NbWCo6 (P-6m2)
functional: PET-OMat-S (machine-learned potential)
ΔE_f: -0.14 eV per atom

LaIr2Si2 (I4/mmm)
functional: PET-OMAD-S (machine-learned potential)
elastic tensor component C44: 110.8 GPa
Poisson's ratio from the Hill-averaged bulk and shear moduli: 0.227
longitudinal wave velocity of the polycrystalline aggregate: 5.110 km s⁻¹
polycrystalline transverse sound velocity: 3.038 km s⁻¹
Debye temperature Θ_D from the average sound velocity: 387.6 K

CuGe4P3 (Amm2)
functional: r2SCAN
crystal density: 4.64 g/cm^3
E_coh per atom: 3.79 eV per atom
DOS at the Fermi level: 0.032 per eV per atom

LiNbO3-type MgTiO3 (R3c)
functional: HSE06
calculated smallest valence-to-conduction band separation at the same k-point: 5.32 eV
experiment: MgTiO3 (geikielite, R-3): band gap 3.7 eV

InBi (P4/nmm), spin-paired calculation
functional: r2SCAN
atomic volume: 31.6 Å³/atom
experiment: InBi (P4/nmm): volume 29.88 Å³/atom (diffraction)

CuSn3 (P4/mmm)
functional: PBEsol
crystal density: 7.857 g/cm^3
mean nearest-neighbor separation: 2.942 angstrom
unit-cell parameter a: 3.220 angstrom
c lattice constant: 8.552 angstrom
mean distance d_avg of the 12 nearest atoms from the Sn site: 3.230 angstrom

Li2CoGeS4 (Pc)
functional: r2SCAN
magnetization M: 0.00 μB per atom

Cs2KLi3Sb2 (R3m), temperature: 300
functional: Boltzmann equation in r²SCAN
directionally averaged lattice thermal conductivity κ_L at 300 K from the r2SCAN phonon BTE: 0.59 W m-1 K-1

NaNbN2 (R-3m), -1% [1-100] uniaxial strain
functional: r2SCAN
unit-cell parameter a: 3.103 angstrom
c lattice constant: 16.87 angstrom
crystal density: 5.064 g/cm^3
mean nearest-neighbor separation: 2.192 angstrom
shortest N–neighbor distance in the first coordination shell: 2.097 angstrom
longest center-to-vertex distance in the N coordination polyhedron: 2.109 angstrom
experiment: unstrained NaNbN2 (R-3m): a = 3.144, c = 16.942 Å (single crystal, single-crystal diffraction)

BaTaO2N (Pmc21)
functional: r²SCAN+rVV10
magnetization M: 0.00 μB per atom

Br (Cmce)
functional: r²SCAN+rVV10
ΔE_f: 0.00 eV per atom

ZrAl3-type Pd3Tl (I4/mmm)
functional: r2SCAN
ΔE_f: -0.25 eV per atom

RbAgAc2Se4 (R-3m)
functional: r²SCAN+rVV10
atomic volume: 31.4 Å³/atom

BaNiO2 (Cmcm)
functional: a test of r²SCAN's magnetic order (no splitting calculated)
average altermagnetic spin splitting (HSE06): 0.000 eV

CsAuP (C2/m)
functional: r²SCAN+rVV10
ΔE_f: -0.54 eV per atom

celestine (SrSO4)
functional: HSE06, of the electrons alone, at long wavelengths
birefringence: 0.009
index of refraction: 1.607
experiment: size of the birefringence 0.009 (celestine, at 589 nm, gamma minus alpha), refractive index 1.622 (celestine)